Calculated properties

## Li2Ti6O13 (lithium hexatitanate) (C2/m)
r2SCAN results
mean atomic volume: 12.4 Å³ per atom
experiment: volume = 12.32 Å³/atom (diffraction)

## lithium zinc titanium oxide (Li2ZnTiO4) (Pc)
r2SCAN results
mean atomic volume: 11.1 Å³ per atom

## β-zirconium nitride iodide
r²SCAN+rVV10 results
mean atomic volume: 21.1 Å³ per atom

## SnP4F2 (Pm)
r2SCAN results
mean atomic volume: 19.9 Å³ per atom

## BaZrB2O6 (P21)
r2SCAN results
mean atomic volume: 11.2 Å³ per atom
experiment: BaZrB2O6 (R3c): volume = 13.07 Å³/atom (diffraction)

## HgSiF6 (mercuric hexafluorosilicate) (R-3)
r²SCAN+rVV10 results
mean atomic volume: 12.0 Å³ per atom

## CaZn2Sb2 (P-3m1)
LDA results
mean atomic volume: 24.0 Å³ per atom
experiment: volume = 25.50 Å³/atom (diffraction)

## ordered Sn0.25Si0.75O2 (C2/m)
PBEsol results
mean atomic volume: 8.8 Å³ per atom

## Mn2Cu3Ge3 (P63/mcm)
r2SCAN results
mean atomic volume: 15.2 Å³ per atom

## KNb2Cl11 (P-1)
r²SCAN+rVV10 results
mean atomic volume: 26.4 Å³ per atom

## c-silicon, at 6 GPa
SCC-DFTB (tight binding) results
mean atomic volume: 19.2 Å³ per atom
experiment: Si (Fd-3m) at ambient pressure: volume = 20.02 Å³/atom (diffraction)

## thallium platinum sulfide (TlPt2S3) (P-3m1)
r²SCAN+rVV10 results
mean atomic volume: 21.3 Å³ per atom

## Li2TiSiO5 (lithium titanium silicate) (P-1), no spin
r²SCAN+U results
mean atomic volume: 10.6 Å³ per atom

## intermetallic Zr5Al4 (P63/mcm)
r2SCAN results
mean atomic volume: 19.9 Å³ per atom

## rhenium iron boride (Re5FeB2) (Amm2)
r2SCAN results
mean atomic volume: 12.0 Å³ per atom

## Fe3B7O13I (iron iodine boracite) (R3c)
r²SCAN+U results
mean atomic volume: 9.6 Å³ per atom
experiment: Fe3B7O13I (F-43c): volume = 9.52 Å³/atom (diffraction)